* CsAuCdTe$_2$ (space group #67): r2SCAN meta-GGA (remark: without LO-TO splitting) highest phonon wavenumber at q = 0 (without LO–TO splitting) 191 cm^-1
* Sr$_7$CaRh$_2$O$_{12}$ (space group #155): r2SCAN meta-GGA (remark: may be too low, without LO-TO splitting) largest phonon frequency in the Brillouin zone 583 cm^-1
* Ba2CuAuP2 (space group P-6m2): r2SCAN+rVV10 enthalpy of formation -0.95 eV per atom
* Y$_{12}$Cu$_5$Bi (space group #71): r2SCAN meta-GGA plasma energy ħω_p 1.44 eV, Fermi-surface rms average of v$_F$ 1.55 ×10⁵ m/s, λ × ρ$_0$ 41.0 ×10⁻¹⁶ Ω m², smallest principal plasma frequency 1.35 eV, maximum plasma energy ħω_p 1.53 eV, ρ × λ (best axis) 38.2 ×10⁻¹⁶ Ω m²
* Fr2(NO2)(NO3) (space group Ima2): r2SCAN meta-GGA atomic volume 20.4 Å^3/atom
* T′-Sm$_2$CuO$_4$ (space group #139): r2SCAN shifted to the HSE06 gap RI at 589 nm (polarization ⊥ c) 2.59, n$_c$(589 nm) 1.97
* Sr2ZnMoO6 (space group I4/m), Tb on Sr's site: r2SCAN with HSE06 band edges (remark: further charges may be stable) emission bandwidth at 300 K for hole capture by a center of charge 0 0.59 eV
* Sn3Ti2SSe9 (space group P3m1), on the lattice of Sn3Zr2SSe9: GW (G0W0@HSE06) theoretical smallest direct gap 1.270 eV
* NaHg$_2$GaF$_8$ (space group #10): r2SCAN shifted to the HSE06 gap refractive index extrapolated to infinite wavelength 1.56, high-frequency dielectric constant 2.43, n(589 nm) 1.58, birefringence Δn at long wavelengths 0.037, birefringence Δn at 589 nm 0.040, Abbe no. 43
* LiZn(CO$_3$)(OH) (space group #31): r2SCAN meta-GGA elastic stiffness C44 23.6 GPa, elastic stiffness C55 5.5 GPa, elastic stiffness C66 7.5 GPa
* Co$_3$Al$_2$Ge (space group #164): r2SCAN+rVV10 ρ$_{calc}$ 7.40 g/cm³, E$_{hull}$ (compound itself excluded from the hull) 26 meV per atom, cohesive energy 4.79 eV per atom, DOS at the Fermi level 0.32 per eV per atom
* Cm(OH)$_2$Br (space group #11): r2SCAN meta-GGA H 1s orbital occupancy per atom 0.3, normalized first moment of the occupied H 1s projected density of states about the VBM -5.91 eV, Br 4p orbital occupancy per atom 5.4, normalized first moment of the occupied Br 4p projected density of states about the VBM -1.44 eV
* TaV2O6 (space group P1): r2SCAN+U bulk modulus B 157 GPa
* KBaTiF$_6$ (space group #15): HSE06 hybrid DFT largest sphere-integrated Ti moment magnitude 0.72 μ_B
* Ca$_2$RuCu$_3$Ga$_4$ (space group #115): r2SCAN meta-GGA electric field gradient V$_{zz}$ at Ca -0.22 ×10²¹ V/m², EFG asymmetry parameter η at the Ca site 0.11, abs(C$_Q$) for Ca 0.221 MHz, highest Ca NQR frequency 0.047 MHz
* Ta$_3$W$_2$Cr (space group #65): r2SCAN meta-GGA plasma energy ħω_p 4.06 eV, Fermi-surface rms average of v$_F$ 3.68 ×10⁵ m/s, λ × ρ$_0$ 12.7 ×10⁻¹⁶ Ω m², smallest principal plasma frequency 3.64 eV, maximum plasma energy ħω_p 4.73 eV, ρ × λ (best axis) 9.31 ×10⁻¹⁶ Ω m²
* Mg$_2$TiFeRh$_4$ (space group #123): r2SCAN + SOC anisotropy constant K -0.37 MJ/m³, magnetocrystalline anisotropy energy -0.26 meV per magnetic atom, spin magnetization 0.44 T
* LaSe$_2$ (space group #14): GW (G0W0@r2SCAN) theoretical smallest direct band-gap energy E$_g$,dir 1.48 eV, QP renormalization factor Z$_{VBM}$ 0.76, quasiparticle weight at the conduction band minimum 0.79, theoretical electronic band gap E$_g$ with SOC included 0.83 eV, theoretical smallest same-k valence-to-conduction gap with SOC 1.46 eV; vs measured: LaSe2 (P21/c): band gap = 1.06 eV (film, optical transmission)
* HfAuAl (space group #194): SevenNet-l3i5 (machine-learned potential) enthalpy of formation -0.56 eV per atom
* Rb$_2$GeTeSeS (space group #12): r2SCAN+rVV10 shortest Ge–Se distance 2.30 angstrom, shortest Ge–S distance 2.31 angstrom, shortest Ge–Te distance 2.52 angstrom, shortest Rb–Se distance 3.34 angstrom
* Ba$_2$MgAs$_2$ (space group #36): r2SCAN+rVV10 and r2SCAN Fröhlich polaron constant α of conduction electrons 1.03, conduction-band polaron binding energy 24 meV, electron effective mass including polaronic renormalisation 0.53 mₑ, hole Fröhlich parameter α$_h$ 1.14, polaron binding energy E$_p$ (holes) 26 meV, hole polaron effective mass 0.64 mₑ
* YRu (space group P63/mmc): HSE06 hybrid DFT polycrystalline longitudinal sound velocity 4.891 km s⁻¹, shear sound speed (polycrystalline) 2.505 km s⁻¹, Debye temperature Θ$_D$ from the average sound velocity 294.4 K
* La$_4$Pd$_3$Ag (space group #25): r2SCAN meta-GGA shortest La–Pd distance 2.97 angstrom, shortest Pd–Ag distance 3.00 angstrom, NN Pd–Pd separation 3.06 angstrom
* baddeleyite (ZrO$_2$), $\mathrm{F_{i}}$-$\mathrm{Sc_{Zr}}$ associate: HSE06 hybrid DFT (remark: Sc_Zr–F_i can rearrange into a lower defect; F_i can rearrange into a lower defect) E$_b$ (E$_F$ = E$_v$ + E$_g$/2, energy released on pairing) -0.08 eV, E$_b$ (n-type limit, E$_F$ = E$_c$, energy released on pairing) -0.08 eV